Calculated properties

Measurements on unstrained AlAs (F-43m) find a volume of 22.67 Å³/atom (diffraction). When B3 AlAs (+0.75% (110) biaxial strain) is calculated with CHGNet 0.3.0 (machine-learned potential), the atomic volume is 23.7 Å³ per atom.
When Co8Te (space group I4/mmm) is calculated with r2SCAN meta-GGA, the highest magnetic moment on any atom is 1.87 Bohr magnetons, the saturation magnetization is 1.52 T, the absolute spin polarisation at the Fermi level is 64 % and the energy by which FM order is favored over the best competing order is 214 meV per magnetic atom.
When As1 Ge1 Ir2 Sr1 (space group P4/nmm, no. 129) is calculated with r2SCAN meta-GGA, the bulk modulus B is 68 GPa.
When B2 HoHg is calculated with r2SCAN meta-GGA, the density is 12.26 g cm⁻³, the E_hull (compound itself excluded from the hull) is -52 meV/atom and the total DOS at the Fermi energy is 0.65 per eV per atom.
We ran r2SCAN meta-GGA on BeZn2P2 (space group P42/nmc) and found that its density is 4.06 g cm⁻³, its E_hull (compound itself excluded from the hull) is 30 meV/atom and its cohesive energy is 2.97 eV/atom.
In experiments on Al1 Ga3 N4 (alloy, P63mc), the band gap is 3.95 eV (film, 106 nm, 300 K, spectroscopic ellipsometry). When Al1 Ga3 N4 (space group P3m1, no. 156) is calculated with HSE06 hybrid DFT, the calculated direct band gap is 3.679 eV.
We ran DFT-LDA on N4 Nb1 Zr3 (space group P6̄m2, no. 187) and found that its mean density of states in a window of roughly ±0.2 eV centred on EF is 0.378 states/eV per atom.
We ran GGA-PBE on Ti3AlB (space group Pm-3m) and found that its atomic volume is 15.6 Å³ per atom.
We ran HSE06 hybrid DFT on AgTaF6 (space group P42/mcm) and found that its calculated minimum direct band gap is 5.73 eV, its calculated band gap with SOC is 5.57 eV, its density is 5.32 g cm⁻³ and its E_hull (compound itself excluded from the hull) is 14 meV/atom.
When N3 Na1 (space group R3̄m, no. 166) (+1% [0001] uniaxial strain) is calculated with HSE06@PBE, the calculated direct band gap is 5.712 eV.
When In1 Nd1 Ni4 (space group F4̄3m, no. 216) (compare: mixture) is calculated with RPBE (remark: 4f levels left out), the V_RPBE is 15.77 Å³ per atom and the ΔEf (RPBE) is -0.297 eV/atom.
When AlCH (space group P4/nmm, no. 129) is calculated with HSE06 hybrid DFT, the calculated band gap is 1.72 eV.
We ran SevenNet-l3i5 (machine-learned potential) on Ag1 Al1 (space group P3̄m1, no. 164) and found that its minimum optical phonon frequency ω_min at the Γ point (imaginary modes negative) is 47.99 1/cm.
When As1 La2 N3 O4 (space group P1̄, no. 2) is calculated with r2SCAN, of the electrons alone, at long wavelengths, the birefringence Δn is 0.183 and the refraction index is 1.880.
When Cs1 I3 Rb1 (space group Cm, no. 8) is calculated with r2SCAN+rVV10, the energy width ΔE of the transparent range above the lowest plasmon resonance is 2.15 eV, the hyperbolic bandwidth is 2.60 eV, the CIELAB chroma C*ab is 7, the L* colour parameter is 66, the CIE a* is -2 and the CIE b* is 7.
When Ca3La (space group Pm-3m) is calculated with GGA-PBEsol, the maximum zone-centre phonon frequency ω_max of the modelled cell is 168.9 1/cm and the alloy formation energy referenced to the Fm3̄m phases of calcium and lanthanum is 120.5 meV/atom.
We ran r2SCAN meta-GGA on Cd1 Cs1 Sb1 (space group P2₁3, no. 198) and found that its total magnetic moment per atom is 0.00 μB per atom.
We ran r2SCAN+U on Cs2 F2 Fe1 O4 S1 (space group P2₁, no. 4) and found that its calculated band gap is 3.24 eV.
When K2 Mo5 S6 V1 (space group Pm, no. 6) is calculated with r2SCAN+rVV10, from the Fermi surface, the mean free-carrier plasma frequency ωpl is 1.89 eV.
When Br1 La1 S1(100) (space group P2₁/c, no. 14) is calculated with r2SCAN+D4, the surface formation energy is 0.37 J/m2.
In experiments on Li1 Ni1 O2 (R-3m), the band gap is 0.4 eV (powder). When Li1 Ni1 O2 (space group P2₁/c, no. 14) is calculated with HSE06 hybrid DFT, the calculated band gap is 2.43 eV.
We ran r2SCAN+rVV10 on LaAu (space group Cmcm) and found that its atomic volume is 27.2 Å³ per atom.
When BiSb3S6 (space group Pmc21) is calculated with HSE06 hybrid DFT, the calculated minimum direct band gap is 1.83 eV.
When Cs1 Cu6 P2 (space group P4/mmm, no. 123) is calculated with r2SCAN+rVV10, the total magnetic moment per atom is 0.00 μB per atom.